Calculated properties

TiAu2Al (space group Fm-3m) was studied in DFT (LDA) (remark: doubtful: the average over energy may be far from the value at the Fermi level itself, and can even change the other way), where its N(E) within ~0.2 eV of EF equals 0.577 states/eV per atom.
rubidium sodium silver oxide (RbNa2AgO2) (space group Pnnm) was studied in DFT-r2SCAN, where its ΔHf equals -1.10 eV per atom.
V_O in barium metatantalate (space group P-31m) (growth conditions most conducive to defect formation) was studied in r2SCAN with HSE06 band edges, where its midgap formation energy equals 0.41 eV.
Within DFT-r2SCAN, barium samarium rhenium oxide (Ba2SmReO6) (space group Fm-3m) is found to have an average partial charge on barium by Bader partitioning of 1.58 e, an average partial charge on samarium by Bader partitioning of 2.11 e, an average partial charge on rhenium by Bader partitioning of 2.59 e and an average partial charge on oxygen by Bader partitioning of -1.31 e.
A (010)-oriented surface of CaNiIn2 intermetallic (space group Cmcm) (top layer Ca, then 2 In) was studied in DFT-r2SCAN, where its surface energy per unit area equals 0.77 J/m2.
4H-ZnS (space group P63mc) (at 7.5 GPa) was studied in DFT-r2SCAN, where its mean atomic volume equals 18.0 A^3/atom. In the lab, ZnS (4-layer polytype, P63mc) at ambient pressure shows a volume of 19.81 Å³/atom (diffraction).
Within DFT-r2SCAN, Sr3Ca2Rh2 intermetallic (space group C2/m) is found to have an abs. cross section per particle volume (small sphere in water, 400–700 nm) of 29 μm²/μm³ and an abs. cross section per particle volume (small sphere in water, 700–1350 nm) of 7.6 μm²/μm³.
Electron transport in alpha-platinic oxide (space group P-3m1) was studied in HSE06 + SOC, where its Seebeck coefficient S at T = 900 K and doping concentration 1e+18 cm⁻³ equals -805 μV/K, its Seebeck coefficient S at T = 900 K and doping concentration 1e+19 cm⁻³ equals -607 μV/K, its Seebeck coefficient S at T = 900 K and doping concentration 1e+20 cm⁻³ equals -410 μV/K and its Seebeck coefficient S at T = 900 K and doping concentration 1e+21 cm⁻³ equals -221 μV/K.
Within r2SCAN+rVV10 shifted to the HSE06 gap, potassium lithium copper iodide (KLi2CuI4) (space group I-42m) is found to have a direct absorption onset at α = 1 μm⁻¹ of 4.11 eV, a computed absorption threshold measured from the band-gap energy of 0.04 eV, a direct absorption onset at α = 10 μm⁻¹ of 4.74 eV, an α_direct at λ = 589 nm of 0.00 per μm and an ideal solar conversion efficiency of a 0.5 micron thick PV cell without phonon-assisted absorption of 0.0 %.
CrSiSe2F (space group P4/mmm) was studied in DFT-r2SCAN, where its C11 equals 160 GPa, its C12 equals 59.8 GPa, its C13 equals 14.3 GPa, its C33 equals 197 GPa, its C44 equals 21.7 GPa and its C66 equals 68.1 GPa.
rubidium thulium yttrium oxide (Rb3TmY2O6) (space group C2/m) was studied in DFT-r2SCAN (remark: 4f levels left out), where its energy above hull (E_hull) equals 2 meV atom⁻¹ and its density ρ equals 5.75 g/cm³.
Within DFT-r2SCAN, PuOF2 (space group C2/c) is found to have a spontaneous magnetization of 0.72 T.
Within r2SCAN+rVV10 shifted to the HSE06 gap, C7H13BCl3NTi (space group P21) is found to have a zero-frequency electronic refractive index of 1.77, a high-frequency dielectric constant of 3.14, a refractive index at 589 nm of 1.83, a Δn (long-wavelength limit) of 0.048, a refractive-index anisotropy at 589 nm of 0.069 and a Vd of 15.
Zn6STe5 (space group C222) was studied in DFT-PBEsol, where its mh* (harmonic average over directions) equals 0.238 m₀, its isotropic shear modulus μ (Hill approximation) equals 25.34 GPa, its polycrystalline Young's modulus (Hill) equals 65.69 GPa, its Hill-averaged Poisson ratio equals 0.296 and its speed of sound (longitudinal, polycrystalline) equals 3.957 km s⁻¹.
Within r2SCAN+rVV10, 66Ga2O3·34In2O3 glass (remark: a learned potential made the glass; this method failed its lab check; its conductivities tend to be low) is found to have a κAF(600 K) of 0.940 W/(m·K).
Within DFT-r2SCAN, Al2B4N5P (space group R3) is found to have a bulk modulus B0 of 219 GPa.
indium aluminum sulfide (In3AlS6) (space group Cm) was studied in HSE06+D3 (remark: without LO-TO splitting), where its highest optical phonon frequency at Γ equals 553 cm-1.
F_O in La20Al20O60 glass (site-averaged, EF − E_VBM = 0, reservoirs: F2 molecules and O2 molecules) was studied in DFT-r2SCAN (remark: the same calculation in HSE06 failed its lab check; a learned potential made the glass), where its defect formation energy E_f in the +1 charge state equals -2.77 eV, its defect formation energy E_f in the 0 charge state equals 1.03 eV and its defect formation energy E_f in the -1 charge state equals 4.73 eV.
Within HSE12s, a (110)-oriented surface of cobaltous chromate (space group Cmcm) (4.5 Å thick) is found to have a largest single-site spin moment (m_max) of 2.744 μB.
lanthanum osmium germanide (LaOsGe3) (space group I4mm) was studied in DFT-r2SCAN, where its ΔHf equals -0.56 eV per atom.
C58B42 glass (ρ = 1.859 g/cm³) was studied in r2SCAN+rVV10 (remark: a learned potential made the glass), where its harmonic heat capacity at 100 K equals 0.189 J/g·K, its harmonic heat capacity at 150 K equals 0.382 J/g·K, its harmonic heat capacity at 200 K equals 0.590 J/g·K, its harmonic heat capacity at 250 K equals 0.791 J/g·K, its harmonic heat capacity at 300 K equals 0.975 J/g·K and its harmonic heat capacity at 400 K equals 1.28 J/g·K.
Within HSE06 with spin-orbit coupling, scheelite-type CaMoO4 (space group I41/a) (on the r2SCAN structure) is found to have a computed smallest direct band-gap energy Eg,dir of 4.88 eV. When it is measured, the band gap is 4.76 eV (single crystal, optical absorption edge).
C18H10Te4 (space group P-1) (under an applied pressure of 3 GPa) was studied in r2SCAN+D3(BJ), where its mean atomic volume equals 11.1 A^3/atom.
Y6Te2S (space group C2/m) was studied in r2SCAN+rVV10, where its magnetic moment equals 0.00 μ_B/atom.
Within r2SCAN+rVV10 with HSE06 band edges, cubic rubidium oxide (100) deposited on cubic rubidium hydride (100) is found to have a band offset VBM(Rb2O) − VBM(RbH) of 1.12 eV and a band offset CBM(Rb2O) − CBM(RbH) of -0.0310 eV.
Cr2O2ClF (space group Pmm2) was studied in r2SCAN+U+rVV10, where its Cr 3d orbital occupancy per atom equals 4.1, its mean energy of the filled chromium 3d states measured from the valence band edge equals -2.73 eV, its O 2p orbital occupancy per atom equals 5.0, its mean energy of the filled oxygen 2p states measured from the valence band edge equals -4.24 eV, its Cl 3p orbital occupancy per atom equals 5.4 and its mean energy of the filled chlorine 3p states measured from the valence band edge equals -2.95 eV.
Within DFT-HSE06, cesium calcium plutonium bromide (Cs2CaPuBr6) (space group Fm-3m) is found to have a computed VBM–CBM gap of 1.46 eV.
Mo2Ni3Pt4 intermetallic (space group C2/m) was studied in DFT-r2SCAN, where its C46 equals 16.3 GPa.
Nb4CoPt3 intermetallic (space group Pmm2) was studied in DFT-r2SCAN, where its ΔHf equals -0.50 eV per atom.
Within MACE-MPA-0 (machine-learned potential), lanthanum palladium antimonide (LaPd6Sb) (space group P4/mmm) is found to have a bulk modulus B0 of 130 GPa.
Mg6Rh5Sn intermetallic (space group Immm) was studied in DFT-r2SCAN, where its Rh 4d orbital occupancy per atom equals 8.9, its occupied Rh 4d band centre relative to EF equals -2.10 eV, its Sn 5s orbital occupancy per atom equals 1.6, its occupied Sn 5s band centre relative to EF equals -8.24 eV, its Sn 5p orbital occupancy per atom equals 3.5 and its occupied Sn 5p band centre relative to EF equals -3.62 eV.
YNiSiN (space group P4/nmm) was studied in DFT-r2SCAN (remark: metallic, and in good metals electrons carry most of the heat), where its Wiedemann–Franz electronic thermal conductivity at 300 K equals 27 W/(m·K), its K/μ equals 1.92, its longitudinal sound velocity equals 6.90 km s⁻¹, its shear sound velocity equals 3.83 km s⁻¹, its Debye sound velocity vD equals 4.26 km s⁻¹, its θD equals 533 K and its minimum lattice thermal conductivity κ_min equals 1.4 W/(m·K).